First-principles data

Sr₂Pt₃CuSi₄ (P4̄m2, #115) / DFT (r2SCAN) (remark: metallic, and in good metals electrons carry most of the heat) / bulk over shear modulus 2.45 / longitudinal sound speed 4.64 km/s / transverse sound speed 2.39 km/s / mean sound speed 2.67 km/s / Debye temperature 303 K / minimum lattice thermal conductivity 0.76 W/(m K)
CaCrP₂O₇ (P1̄, #2) / r2SCAN+U (remark: without LO-TO splitting) / highest zone-center phonon frequency 1173 cm⁻¹
Ti₄AgN₂ (Cmcm, #63) / DFT (r2SCAN) / field gradient Vzz (Ag) 7.44 ×10²¹ V/m² / field gradient's asymmetry (Ag) 0.77 / field gradient Vzz (N) 0.05 ×10²¹ V/m² / field gradient's asymmetry (N) 0.52 / quadrupole coupling size (N) 0.026 MHz / highest NQR line (N) 0.023 MHz
La₂PtN₂ (I4/mmm, #139), arsenic-on-nitrogen substitution, 1 in 10 / hybrid DFT (HSE06) / theoretical gap between filled and empty levels 0.000 eV
CaMn₂B₆ (Immm, #71) / DFT (r2SCAN) / largest spin moment within a sphere 2.09 μB
Ru3Zn (P-6m2), +1% biaxial strain in the (10-10) plane / DFT (r2SCAN) / lowest optical phonon at the zone centre (negative if imaginary) 91.13 cm⁻¹
linarite (PbCu(SO₄)(OH)₂) / r2SCAN+rVV10 / effective density of valence states at 300 K 1.4e+20 per cm³ / distance to the next valence band of its spin 0.38 eV / distance to the valence top of the other spin 0.59 eV
AgPdInF₆ (P4₂nm, #102) / DFT (r2SCAN) / electron density of states mass 12 m_e / effective density of conduction states at 300 K 1.1e+21 per cm³ / distance to the next conduction band of its spin 0.00 eV / hole mass 9.8 m_e / hole density of states mass 18 m_e / effective density of valence states at 300 K 2e+21 per cm³
MgCl₂ (Pnnm, #58) / DFT (r2SCAN) / volume 21.7 Å³ per atom [experimental value: MgCl2 (P-3m1): volume = 22.68 Å³/atom (diffraction)]
Ca₂Pd₂In (Cmmm, #65) / DFT (r2SCAN) / nearest neighbours (Pd–In) 2.69 Å / nearest neighbours (Ca–Pd) 2.96 Å
Zr₂NiGe (112̄) surface (P2₁/m, #11), no spin / DFT (r2SCAN) / work function 4.09 eV
Sr₅Mg₁₈Si₁₃ (P6̄2m, #189) / DFT (r2SCAN) / bulk modulus 56 GPa
C₈H₁₆CuN₈Pt (P1̄, #2) / r2SCAN+rVV10 / hole mass (at 22° from [01−1]) 14 m_e / hole mass (at 7° from [1−1−1]) 31 m_e
LiCuUS₄ (Imm2, #44) / DFT (r2SCAN) / nearest neighbours (Cu–S) 2.33 Å / nearest neighbours (Li–S) 2.47 Å / nearest neighbours (U–S) 2.62 Å
a-B–C–N (29 at.% B, 65 at.% C and 6 at.% N, density 2.743 g/cm³) / r2SCAN+rVV10 (remark: a learned potential made the glass; this method failed its lab check; its conductivities tend to be low) / Allen-Feldman thermal conductivity (100 K) 0.458 W/(m K) / Allen-Feldman thermal conductivity (150 K) 0.873 W/(m K) / Allen-Feldman thermal conductivity (200 K) 1.29 W/(m K) / Allen-Feldman thermal conductivity (250 K) 1.67 W/(m K) / Allen-Feldman thermal conductivity (400 K) 2.46 W/(m K) / Allen-Feldman thermal conductivity (500 K) 2.76 W/(m K)
Am₆ZrO₁₂ (R3̄, #148) / DFT (r2SCAN) / elastic constant (C11) 245 GPa / elastic constant (C12) 124 GPa / elastic constant (C13) 106 GPa / elastic constant (C33) 265 GPa / elastic constant (C44) 65.1 GPa / elastic constant (C14) -2.5 GPa
Te₂O₃F₂ (P1̄, #2), antimony-on-tellurium substitution, site 2i at 0.36 0.03 0.76 / hybrid DFT (HSE06) / transition level above valence band (+1/-1) 1.70 eV / transition level below conduction band (+1/-1) 2.96 eV
Ca₄AgAuN₂ (C2/m, #12), 2 + 2 superlattice / PET-OMAD-S (machine-learned potential) / shear modulus (Hill average) 33.15 GPa / Young's modulus (Hill average) 83.19 GPa / Poisson's ratio (Hill average) 0.255 / longitudinal speed of sound in a polycrystal 4.363 km/s / transverse speed of sound in a polycrystal 2.503 km/s / elastic Debye temperature 308.3 K
CuFeO3 (C2/m), gap: HSE06, wavelength: 193, thickness: 500 / r2SCAN+U with independent particles and HSE06's gap, where absorption reaches 1 per μm (remark: by direct transitions alone, 0.09 eV above the indirect gap) / photon energy at which absorption reaches 1 per μm 1.48 eV
Nb₃Rh₃Pd₂ (Immm, #71) / DFT (r2SCAN) / interband ε2 (3 eV) 26 / interband ε2 (5 eV) 10
SrGaP (P4/nmm, #129) / r2SCAN+rVV10 / formation energy -0.81 eV per atom
Ag₂BeSnS₄ (I4̄, #82) / DFT (r2SCAN) / strongest infrared line 504 cm-1 / strongest infrared line's intensity 1173 km/mol / total infrared intensity 2809 km/mol / highest polar longitudinal frequency 532 cm-1
Sc2PdAl (Fm-3m) / r2SCAN, from the Fermi surface / mean plasma frequency 5.01 eV
OsIr₃Al₄ (Im3̄m, #229), spin-orbit: if heavy / the bands' velocities (r2SCAN, with PBEsol's spin-orbit correction) / plasma energy in r2SCAN, with any correction for spin-orbit coupling 5.48 eV
Ag₅(PO₄)Te (P4/nmm, #129) / r2SCAN + SOC (remark: The undoped crystal's own electrons and holes change the coefficient by 10 μV/K or more up to 10¹⁹ per cm³ at 900 K, and the second set's often at heavier doping and lower temperature too. Those values hang on the gap, and on giving electrons and holes the same relaxation time. r2SCAN usually makes a gap too narrow. HSE06 gives these bands a gap of 1.37 eV) / undoped conductivity over relaxation time (600 K) 0.0054 ×10¹⁸ per Ω m s / undoped conductivity over relaxation time (900 K) 0.10 ×10¹⁸ per Ω m s
Na₃Li₃CoCl₈ (R3̄m, #166) / r2SCAN+U / energy above hull 9 meV/atom / density 2.36 g/cm³
Si₃CO₈ (P1, #1) / DFT (r2SCAN) (remark: doubtful) / hole mass (harmonic mean over directions) 5.422 m_e
Rb₃Dy₃ZrS₈ (R3̄m, #166) / r2SCAN+rVV10 shifted to the HSE06 gap / refractive index at long wavelengths 2.21 / electronic permittivity 4.88 / refractive index at 589 nm 2.34 / birefringence at long wavelengths 0.144 / birefringence at 589 nm 0.194 / onset of direct absorption at 1 per μm 3.01 eV
film of SrHBr(001) (P4/nmm) on BaSnO₃(100) (Pm3̄m), lattice match 2 / r2SCAN+rVV10 / work of separation 0.302 J/m² / shortest distance across 3.06 Å / interface dipole -0.345 eV
ordered PbZr₀.₇₅Ti₀.₂₅O₃ (I4mm, #107) / r2SCAN shifted to the HSE06 gap / onset of direct absorption at 1 per μm 3.78 eV / theoretical onset above band gap 0.51 eV / onset of direct absorption at 10 per μm 4.43 eV / direct absorption at 589 nm 0.00 per μm / efficiency of an ideal solar cell 0.5 μm thick by direct absorption 0.5 %
Bi₃S₄Cl (C2/m, #12) / hybrid DFT (HSE06) / theoretical band gap 1.12 eV
akimotoite (MgSiO₃) / rev-vdW-DF2 / elastic constant C33 346 GPa / elastic constant C44 100 GPa / elastic constant C66 144 GPa [experimental value: C33 = 382 GPa (ilmenite, single crystal), C44 = 104 GPa (single crystal, Brillouin spectroscopy at room conditions), C66 = 152 GPa (ilmenite, single crystal)]